{"formula": "hexagonal CuLa3Se7Sn", "sg": "P6_3, No. 173", "case": "-4.5% [11-20] uniaxial strain, lateral dimensions fixed", "xc": "RS-DDH", "calculated lowest direct band-gap energy E_dir [eV]": 2.079}
{"formula": "zinc oxide", "case": "(10-10) in-plane biaxial strain of -2.25%", "xc": "AM05", "V/N [Å^3/atom]": 11.7, "experiment": "unstrained ZnO (P63mc): volume = 11.90 Å³/atom (293 K, diffraction)"}
{"formula": "Y2ScRhAl3Si2", "sg": "Amm2", "xc": "r²SCAN", "CIE L*": 75, "a* value": 2, "CIELAB b*": -2, "colour coordinate C* (CIELAB)": 3}
{"formula": "rhombohedral KMg4Sb3", "sg": "R-3m, No. 166", "xc": "HSE06", "frequency of the lowest Γ-point optical mode (negative values denote imaginary frequencies) [cm^-1]": 48.96}
{"formula": "monoclinic aluminum niobate", "sg": "C2/m, No. 12", "case": "Al monovacancy, in the growth regime where the defect forms most readily", "xc": "r2SCAN with HSE06 band edges", "remark": "further charges may be stable", "E_form (EF at midgap) [eV]": 4.56}
{"formula": "NaCl(100) [Fm-3m]/AlAs(110) [F-43m] junction, fit 2", "xc": "r2SCAN+rVV10", "ideal work of separation [J m⁻²]": 0.370, "minimum atom–atom distance between film and substrate [Å]": 2.40, "interface dipole potential step ΔV [eV]": -1.66}
{"formula": "RbAuTe", "sg": "P63/mmc", "xc": "r2SCAN+rVV10", "Vzz at the Rb nucleus [×10²¹ V/m²]": -1.85, "ηQ(Rb)": 0.00, "size of the Rb NMR quadrupolar coupling CQ [MHz]": 5.97, "highest-frequency Rb NQR line [MHz]": 2.99, "Vzz at the Te nucleus [×10²¹ V/m²]": -40.6, "ηQ(Te)": 0.00}
{"formula": "monoclinic Fe4NiPd2Pt2", "sg": "C2/m, No. 12", "xc": "r²SCAN", "absolute local spin moment on Fe including SOC [μB]": 3.22, "absolute local spin moment on Ni including SOC [μB]": 0.91, "absolute local spin moment on Pd including SOC [μB]": 0.31, "absolute local spin moment on Pt including SOC [μB]": 0.41, "net spin moment with SOC [μB per formula unit]": 14.67}
{"formula": "SrTl(110) [Pm-3m]/AlP(110) [F-43m] junction", "xc": "r2SCAN+rVV10", "minimum atom–atom distance between film and substrate [Å]": 3.07, "interface dipole potential step ΔV [eV]": -1.48}
{"formula": "monoclinic C15H18Cl2S2", "sg": "C2/c, No. 15", "xc": "r2SCAN+rVV10", "energy above hull (E_hull) [meV atom⁻¹]": 107, "cohesive energy of the solid [eV atom⁻¹]": 4.60, "ρ [g/cc]": 1.51}
{"formula": "orthorhombic Ag2Al", "sg": "Pnma, No. 62", "xc": "r²SCAN", "Vzz at the Al nucleus [×10²¹ V/m²]": 0.40, "ηQ(Al)": 0.93, "size of the Al NMR quadrupolar coupling CQ [MHz]": 1.44, "highest-frequency Al NQR line [MHz]": 0.384}
{"formula": "tetragonal AgGaGeSe4", "sg": "I-4, No. 82", "case": "for T = 300 K", "xc": "r2SCAN+rVV10", "ω at 50% κph accumulation (100 nm grains) [cm^-1]": 34, "ω at 90% κph accumulation (100 nm grains) [cm^-1]": 76}
{"formula": "cubic CuIrRuZn", "sg": "F-43m, No. 216", "case": "keeping the FeIrCuZn lattice", "xc": "r²SCAN", "⟨vF⟩ [10⁵ m/s]": 2.371}
{"formula": "rhombohedral Li4Np3PaS8", "sg": "R-3m, No. 166", "xc": "r²SCAN", "calculated E_gap [eV]": 0.00}
{"formula": "K6HfF12", "sg": "R-3", "xc": "r²SCAN", "nearest-neighbour Hf–F distance [Å]": 2.01, "shortest F–F distance [Å]": 2.37, "nearest-neighbour K–F distance [Å]": 2.57}
{"formula": "orthorhombic Al4S7Sr", "sg": "Pmn2_1, No. 31", "xc": "r²SCAN", "refractive index na (E ∥ a)": 2.099, "refractive index for polarisation parallel to the b-axis": 2.084, "nc": 2.080}
{"formula": "monoclinic Ge2Si2TiW", "sg": "C2, No. 5", "xc": "MACE-MPA-0 (machine-learned potential)", "V/N [Å^3/atom]": 14.6}
{"formula": "trigonal Ga3In5Se8", "sg": "P3m1, No. 156", "xc": "rev-vdW-DF2", "remark": "doubtful: the gap is so narrow that the bands may be inverted", "electron effective mass [mₑ]": 0.07}
{"formula": "trigonal Br4Cl3Nb3Se", "sg": "P3m1, No. 156", "xc": "r²SCAN", "r2SCAN Eg w/o SOC [eV]": 0.98}
{"formula": "Y6Pt2Zn", "sg": "Immm", "xc": "r²SCAN", "reflectance at a wavelength of 450 nm [%]": 52, "reflectance at a wavelength of 550 nm [%]": 53, "reflectance at a wavelength of 633 nm [%]": 55, "reflectance at a wavelength of 650 nm [%]": 55}
{"formula": "triclinic B6Ba3Ge2O16", "sg": "P-1, No. 2", "xc": "r²SCAN", "energy above hull (E_hull) [meV atom⁻¹]": 0.0, "cohesive energy of the solid [eV atom⁻¹]": 6.26, "ρ [g/cc]": 4.54}
{"formula": "HfSiO4(101) [I4_1/amd] grown on OsAl2(101) [I4/mmm]", "xc": "r2SCAN+rVV10 with HSE06 band edges", "valence-band edge of HfSiO4 above that of OsAl2 [eV]": -4.43, "conduction-band edge of HfSiO4 above that of OsAl2 [eV]": 1.83}
{"formula": "Ag8GeS6", "sg": "Pna21", "case": "interstitial H, in the growth that favours it most", "xc": "r2SCAN with HSE06 band edges", "formation energy in the +1 charge state with the Fermi level at the valence band maximum [eV]": 0.22, "formation energy in the 0 charge state with the Fermi level at the valence band maximum [eV]": 1.74, "formation energy in the -1 charge state with the Fermi level at the valence band maximum [eV]": 3.42}
{"formula": "U4FeGa12", "sg": "Im-3m", "xc": "r²SCAN", "Vzz at the Fe nucleus [×10²¹ V/m²]": 0.00}
{"formula": "rhombohedral Ga2MgS2Se2", "sg": "R-3m, No. 166", "case": "Ga monovacancy, in the growth regime where the defect forms most readily", "xc": "r2SCAN+rVV10 with HSE06 band edges", "remark": "further charges may be stable", "formation energy in the -3 charge state with the Fermi level at the valence band maximum [eV]": 6.83}
{"formula": "orthorhombic Ag2Br2ILi", "sg": "Cmc2_1, No. 36", "xc": "r2SCAN+rVV10", "energy above hull (E_hull) [meV atom⁻¹]": 77, "cohesive energy of the solid [eV atom⁻¹]": 2.80, "ρ [g/cc]": 4.75, "energy of formation including the spin-orbit interaction [eV atom⁻¹]": -0.728}
{"formula": "monoclinic AgF4OV", "sg": "P2_1/c, No. 14", "case": "holes", "xc": "r2SCAN + SOC", "remark": "The holes are so heavy that they may hop rather than move in bands, which the calculation assumes", "peak τ-scaled power factor σS²/τ at 300 K [×10¹⁰ W/(m K² s)]": 6.8, "peak τ-scaled power factor σS²/τ at 600 K [×10¹⁰ W/(m K² s)]": 6.4, "peak τ-scaled power factor σS²/τ at 900 K [×10¹⁰ W/(m K² s)]": 5.3}
{"formula": "Bi2O2Se(101) [I4/mmm]/MgI2(0001) [P-3m1] junction", "xc": "r2SCAN+rVV10", "ideal work of separation [J m⁻²]": 0.246, "minimum atom–atom distance between film and substrate [Å]": 3.51, "interface dipole potential step ΔV [eV]": 0.133}
{"formula": "trigonal MgS3Sc2", "sg": "P-3m1, No. 164", "xc": "r²SCAN", "Sc-3d N(EF) per eV per Sc atom": 0.92, "S-3p N(EF) per eV per S atom": 0.031}
{"formula": "rhombohedral In6O12Te", "sg": "R-3, No. 148", "xc": "r2SCAN, harmonic", "r²SCAN maximum phonon frequency ω_max [cm^-1]": 726, "lowest phonon frequency at cell-doubling wave vectors from r2SCAN (negative values denote imaginary modes) [cm^-1]": 56, "ω_upper/ω_lower of the lowest phonon gap (r2SCAN, 1 if none)": 1.04, "volumetric heat capacity at 298 K in the harmonic approximation (r2SCAN) [MJ/(m³·K)]": 2.605}
{"formula": "monoclinic FrI3Ti", "sg": "C2/m, No. 12", "xc": "r2SCAN+U+rVV10", "V/N [Å^3/atom]": 40.6}
{"formula": "monoclinic Cl8PbPu2", "sg": "C2/m, No. 12", "xc": "r2SCAN+rVV10", "absolute local spin moment on Pu including SOC [μB]": 4.50}